Calculated properties

L21 SnVFe2 | r²SCAN | constant-pressure heat capacity at room temperature 96.4 J/(mol K) | specific heat c at room temperature 0.342 J/g·K | electronic heat capacity 1.6 J/(mol K)
W3Nb2C2N3 (#187) | PBEsol+DMFT | coefficient of the T-linear term in the electronic heat capacity 6.14 mJ/(mol K²)
BeTiSi (#194) | r2SCAN, harmonic, at constant volume | r2SCAN harmonic phonon heat capacity at 298 K 56.7 J/(mol K)
Ge64O (#215) | r²SCAN | ΔE_hull 58 meV per atom | cohesion energy 3.85 eV/atom | DOS at E_F 0.19 per eV per atom | band value of the electronic specific heat coefficient 29.2 mJ/(mol K²) | ρ 5.27 g/cc
ZnAuSr2 (#11) | r²SCAN | ΔE_hull 5 meV per atom | cohesion energy 2.64 eV/atom | DOS at E_F 0.63 per eV per atom | band value of the electronic specific heat coefficient 5.92 mJ/(mol K²) | ρ 5.99 g/cc | formation energy with SOC -0.528 eV/atom
RbMn2Ti2O7 (Imm2) | r2SCAN+U | ΔE_hull 69 meV per atom | DOS at E_F 0.09 per eV per atom | band value of the electronic specific heat coefficient 2.5 mJ/(mol K²) | ρ 4.25 g/cc
VCr2O6 (#60) | r2SCAN+U | ΔE_hull 72 meV per atom | DOS at E_F 0.33 per eV per atom | band value of the electronic specific heat coefficient 7.11 mJ/(mol K²) | ρ 4.54 g/cc
Pt6NiMg5 (#71) | r²SCAN | ΔE_hull 22 meV per atom | cohesion energy 4.71 eV/atom | DOS at E_F 0.34 per eV per atom | band value of the electronic specific heat coefficient 9.6 mJ/(mol K²) | ρ 12.45 g/cc | formation energy with SOC -0.732 eV/atom
Zr2MgScO (#123) | r²SCAN | ΔE_hull 120 meV per atom | cohesion energy 5.18 eV/atom | DOS at E_F 0.55 per eV per atom | band value of the electronic specific heat coefficient 6.50 mJ/(mol K²) | ρ 4.93 g/cc
PtFe (#51) | r²SCAN | ΔE_hull 40 meV per atom | cohesion energy 5.47 eV/atom | DOS at E_F 0.52 per eV per atom | band value of the electronic specific heat coefficient 2.48 mJ/(mol K²) | ρ 14.88 g/cc | formation energy with SOC -0.287 eV/atom [observed: PtFe (P4/mmm): formation enthalpy = -45.9 kJ/mol; PtFe (tetraferroplatinum, tetragonal, P4/mmm): density = 15.16 g/cm³]
AlTaNb (#194) | PBEsol+DMFT | coefficient of the T-linear term in the electronic heat capacity 5.589 mJ/(mol K²)
Ta3Hf2Ge4 (#14) | r²SCAN | ΔE_hull 0.0 meV per atom | cohesion energy 6.38 eV/atom | DOS at E_F 0.32 per eV per atom | band value of the electronic specific heat coefficient 6.84 mJ/(mol K²) | ρ 12.8 g/cc | formation energy with SOC -0.594 eV/atom
half-Heusler SnNiTi (#216) | r²SCAN | 50 K vibrational entropy 5.4 J/(mol K) | 100 K vibrational entropy 23.4 J/(mol K) | 200 K vibrational entropy 60.0 J/(mol K) | 298 K vibrational entropy 86.4 J/(mol K) | 600 K vibrational entropy 136.5 J/(mol K) | 1000 K vibrational entropy 174.3 J/(mol K)
PdMoHf2 (#225) | GGA-PBEsol | frequency of the lowest Γ-point optical mode (negative values denote imaginary frequencies) 149.2 cm^-1 | mean coefficient of linear thermal expansion at room temperature 7.642 ×10⁻⁶ K⁻¹ | macroscopic Grüneisen parameter at room temperature 1.763 | constant-pressure heat capacity at room temperature 98.24 J/(mol K) | entropy at 298.15 K 146.32 J/(mol K)
ordered NbIrSi0.5Ge0.5 (#187) | PBEsol+DMFT | coefficient of the T-linear term in the electronic heat capacity 2.043 mJ/(mol K²)
Ca3NiGe3 (C2/m) | ab initio molecular dynamics (r2SCAN, at a learned potential's melting point) | enthalpy of fusion from ab initio molecular dynamics 144.2 kJ/mol | relative volume change upon fusion 10.1 % | AIMD crystal volume at the calculated melting temperature 23.27 Å³/atom | density ρ in the molten state at the predicted melting temperature (ab initio MD) 3.67 g/cc | average atomic diffusion coefficient in the melt at the calculated melting point (AIMD) 1.2 10⁻⁵ cm²/s | electronic density of states at the Fermi energy, N(E_F), in the molten state at the predicted melting temperature (ab initio MD) 0.49 per eV and atom